Calculated properties

Within DFT (r2SCAN), Mo$_{4}$WSi$_{3}$ [I4/mcm] is found to have a formation energy from the elements of -0.36 eV/atom.
Within r2SCAN + spin-orbit coupling, silver orthotellurate [R$\bar{3}$] (remark: The undoped crystal's own electrons and holes change the coefficient by 10 μV/K or more up to 10¹⁹ per cm³ at 600 K and up to 10²⁰ at 900 K, and the second set's often at heavier doping and lower temperature too. Those values, of which some even have their sign reversed, hang on the gap, and on giving electrons and holes the same relaxation time. r2SCAN usually makes a gap too narrow. HSE06 gives these bands a gap of 1.20 eV) is found to have an intrinsic S at 300 K of -316 μV/K, an intrinsic S at 600 K of -190 μV/K and an intrinsic S at 900 K of -157 μV/K.
Within DFT (r2SCAN), AuSb$_{2}$Se [C2/m] is found to have a reflection dip wavelength λ$_{dip}$ of 470 nm and a minimum reflectance of the dip of 76 %.
HgAgSbSe$_{2}$ [P2$_{1}$/m] was studied in r2SCAN+rVV10 shifted to the HSE06 gap, where its computed absorption onset energy minus bandgap equals 0.34 eV, its direct optical absorption onset E$_{onset}$ at 10 μm⁻¹ equals 1.05 eV, its absorption coefficient at 589 nm from direct transitions equals 34 per μm and its theoretical maximum power conversion efficiency of a 0.5 μm thick solar cell from direct absorption equals 8.9 %.
Within DFT (PBEsol), Mo$_{8}$NiCr$_{7}$B$_{8}$ [Cm] is found to have an electronic density of states near the Fermi level (within about 0.4 eV) of 0.722 states/eV per atom and an energy of mixing ΔE$_{mix}$ (reference states: CrMoB and NiMoB, both in space group P4/nbm) of 7.674 meV atom⁻¹.
Within DFT (r2SCAN), the 121Sb Mössbauer spectrum of Ca6Al2Sb [Immm] is found to have an average isomer shift relative to InSb of 0.66 mm/s.
The (11$\bar{2}$0) surface plane of Zn$_{2}$CuCa$_{2}$P$_{3}$ [P6$_{3}$/mmc] (Zn2CuCa2P3 termination above Zn2CuCa2P3) was studied in DFT (r2SCAN), where its outward displacement of the outermost Ca atoms relative to the slab centre equals -0.07 Å, its outward displacement of the outermost Cu atoms relative to the slab centre equals -0.23 Å, its outward displacement of the outermost Zn atoms relative to the slab centre equals -0.30 Å and its outward displacement of the outermost P atoms relative to the slab centre equals 0.06 Å.
Within G0W0 from r2SCAN, before the exciton, SrB4S7 [Pmn21] is found to have a computed QP gap E$_{g}$ (G₀W₀, no e–h interaction) of 4.37 eV.
Within DFT (r2SCAN), D019 Fe3Sn [P63/mmc] is found to have a pressure shift rate of the highest-frequency vibrational mode of 3.6 cm-1/GPa, a mode Grüneisen parameter of the highest-frequency phonon of 1.62, a lowest mode Grüneisen parameter γ$_{i}$, excluding modes below 50 cm-1 of 0.35 and a modulus of volume elasticity of 120 GPa.
VTiGe$_{2}$Si$_{2}$ [F222] was studied in vdW-DF3-opt2, where its electronic density of states near the Fermi level (within about 0.2 eV) equals 0.380 states/eV per atom.
D022 NbAl3 [I4/mmm] (-1.5% uniaxial strain along [100], other dimensions held) was studied in PET-OMat-S (machine-learned potential), where its wavenumber of the lowest-lying optical phonon at the Brillouin zone centre (negative if imaginary) equals 177.0 cm-1.
cubic V$_{3}$Sb(110) grown on orthorhombic ScAlO$_{3}$(100) was studied in r2SCAN+rVV10, where its d$_{min}$ (film–substrate) equals 1.89 Å and its dipole potential step across the interface equals 0.263 eV.
Zr$_{2}$Ge$_{2}$SbTe [P4mm] was studied in r2SCAN+rVV10 (remark: the crystal is unstable), where its energy released on reaction with solid magnesium equals 1.20 eV per Mg atom.
IrV$_{2}$Ti [F$\bar{4}$3m] was studied in SevenNet-0 (machine-learned potential), where its formation energy from the elements equals -0.51 eV/atom.
Tl2Nb6VCl18 [R-3] was studied in r2SCAN+U, where its formation energy relative to the convex hull equals 2 meV atom⁻¹, its mass density equals 4.44 g/cm3 and its energy of formation including the spin-orbit interaction equals -1.487 eV/atom.
Within SOGGA, MgBaSe$_{2}$ [Cmcm] (in the unit cell of BaMgS$_{2}$) is found to have a wavenumber of the lowest-lying optical phonon at the Brillouin zone centre (negative if imaginary) of -56.40 cm-1.
Within DFT (r2SCAN), SnPu$_{3}$Li$_{3}$S$_{8}$ [R$\bar{3}$m] is found to have a main component V$_{zz}$ of the EFG tensor at Li of 0.03 ×10²¹ V/m², a main component V$_{zz}$ of the EFG tensor at Sn of -1.61 ×10²¹ V/m² and a Sn quadrupolar asymmetry parameter η$_{Q}$ of 0.00.
Measurements on C5H9N2O4P (P21) find a volume of 9.61 Å³/atom (120 K, diffraction). C$_{5}$H$_{9}$N$_{2}$O$_{4}$P [P2$_{1}$] was studied in r2SCAN+rVV10, where its mean atomic volume equals 9.3 Å3/atom.
Within r2SCAN+rVV10, Sc$_{2}$LaTe$_{4}$ [Cmcm] is found to have a stiffness coefficient c$_{44}$ of 16.5 GPa, a stiffness coefficient c$_{55}$ of 33.6 GPa and a stiffness coefficient c$_{66}$ of 43.2 GPa.
The $\mathrm{Mg_{Ga}}$ defect in AlGaZn$_{3}$Se$_{6}$ [R3] (at the allowed chemical potentials that minimize its formation energy) was studied in r2SCAN with HSE06 band edges (remark: further charges may be stable), where its ΔE$_{f}$(q = 0) with the Fermi energy at the VBM equals 0.75 eV and its ΔE$_{f}$(q = -1) with the Fermi energy at the VBM equals 1.31 eV.
Within r2SCAN+rVV10 with HSE06 band edges, the orthorhombic YScO$_{3}$(001)/cubic InSb(110) interface is found to have a valence band lineup (YScO$_{3}$ measured from InSb) of -2.92 eV and a conduction band lineup (YScO$_{3}$ measured from InSb) of 3.30 eV.
Within PET-OMat-S (machine-learned potential), the (110) surface plane of NiRu$_{2}$Y$_{3}$ [P4/mmm] (9.5 Å thick) is found to have a surface formation energy of 1.35 J/m².
MnZr$_{3}$Sc$_{3}$Sb$_{2}$ [P$\bar{6}$2m] was studied in DFT (r2SCAN), where its DOS(E$_{F}$) (with SOC) equals 0.58 per eV per atom.
A Cu substitutional on B (6-fold site) in magnesium tetraboride [Pnma] (1-in-32 replacement) was studied in DFT (r2SCAN), where its lattice parameter a equals 5.488 Å, its b lattice parameter equals 4.406 Å, its lattice parameter c equals 7.568 Å, its mean dopant–neighbour distance over the 6 closest atoms equals 2.051 Å and its ΔV/V (per-atom volumes) equals 2.941 %.
Within DFT (r2SCAN), BiTiHfAs [P$\bar{6}$m2] is found to have a DOS(E$_{F}$) (with SOC) of 0.32 per eV per atom.
cotunnite-type PbBr2 [Pnma] (at 6 GPa) was studied in PET-OMAD-S (machine-learned potential), where its bulk elastic modulus equals 60 GPa.
Within DFT (r2SCAN), ZnRh$_{4}$B$_{3}$ [Pmmm] is found to have an interband contribution to ε$_{2}$ at 0.5 eV of 55, an interband contribution to ε$_{2}$ at 0.75 eV of 33, an interband contribution to ε$_{2}$ at 1 eV of 24, an interband contribution to ε$_{2}$ at 1.25 eV of 20, an interband contribution to ε$_{2}$ at 1.5 eV of 18 and an interband contribution to ε$_{2}$ at 2 eV of 14.
olivine-type Ca$_{2}$SiSe$_{4}$ (T/K = 300) was studied in r2SCAN+rVV10, where its median mean free path of heat carriers equals 32 nm, its median speed of heat-carrying phonons equals 1.8 km s⁻¹ and its median τ$_{ph}$ (heat carriers) equals 17 ps.
Within DFT (r2SCAN), MnVTi [Imma] is found to have a density of electronic states at ε$_{F}$ of 0.41 per eV per atom.
Within DFT (r2SCAN), ZnZr$_{2}$As [P4/nmm] is found to have a formation energy from the elements of -0.39 eV/atom.
Within hybrid DFT (HSE06), $\mathrm{Hf_{In}}$-$\mathrm{Sn_{Ga}}$ in IGZO [P2/m] (modeled as an ordered alloy) (remark: Hf_In–Sn_Ga(+2) can rearrange into a lower defect) is found to have a net magnetic moment of the defect with charge +2 of 0 μ_B.
SnCdCu$_{2}$Te$_{3}$Se [Cm] was studied in a search for surface states (r2SCAN+rVV10) (remark: a narrow gap among heavy atoms, without spin-orbit coupling), where its computed surface E$_{g}$ with a semi-local functional equals 0.11 eV.